Simulation summary

| compound | symmetry | case | method | result | measured |
|---|---|---|---|---|---|
| Mn2Ir4ZnGa intermetallic | #166 | double counting: fixed, kelvin: 600 | PBEsol+DMFT at 600 K with a fixed double counting, paramagnetic | paramagnetic DMFT band gap 0.0 eV; largest long-lived local moment along one axis in paramagnetic DMFT 3.5 μ_B; maximum DMFT instantaneous local moment √⟨m_z²⟩ 3.68 μ_B | - |
| Nb3Au | Pm-3n | - | r²SCAN | D_calc 11.13 g/cm3; average nearest-neighbor distance 2.685 angstrom; lattice constant a 5.216 angstrom; mean bond length between the Nb site and its 14 nearest neighbours 3.031 angstrom | a = 5.21 Å (A15) |
| RbO3Br | R3m | +1% biaxial strain in the (0001) plane, other dimensions held | PBEsol | E(ε) − E(0) 0.264 meV/atom; average of the two in-plane principal stresses (tension taken as positive) 0.540 GPa | - |
| lead molybdenum fluoride (Pb3Mo2F12) | #146 | - | PBEsol | D_calc 6.41 g/cm3 | - |
| TaS2 | P3m1 | - | r2SCAN+rVV10 | D_calc 6.89 g/cm3; energy relative to the most stable decomposition products 14 meV/atom; cohesion energy 6.03 eV atom⁻¹; DOS at the Fermi level 0.39 per eV per atom | TaS2 (hexagonal, P63/mmc): density = 6.86 g/cm³; TaS2 (phase not stated): cohesive energy = 5.87 eV per atom |
| LiBC | #194 | - | HSE06 | calculated band-gap energy 1.62 eV | - |
| CoMnSiO4 | #9 | - | r2SCAN+U | E_form -2.29 eV atom⁻¹ | - |
| magnesium zinc oxide (Mg2ZnO3) | #164 | +2% biaxial strain in the (0001) plane | PBEsol | volume per atom 9.7 Å³ per atom | - |
| potassium sodium hydride (KNaH2) | #166 | - | r2SCAN+rVV10 | D_calc 1.51 g/cm3; energy relative to the most stable decomposition products 35 meV/atom; cohesion energy 1.95 eV atom⁻¹ | - |
| YCd2SbO6 | #146 | - | r²SCAN | D_calc 6.70 g/cm3; energy relative to the most stable decomposition products 6 meV/atom; cohesion energy 4.67 eV atom⁻¹ | - |
| Na3PO4 | #5 | - | r2SCAN+rVV10 | total magnetic moment per atom 0.00 μB per atom | - |
| cubic ScN | - | - | PBEsol | bulk modulus B 213 GPa | bulk modulus = 221 GPa (powder, synchrotron XRD in a diamond anvil cell to 53.9 GPa) |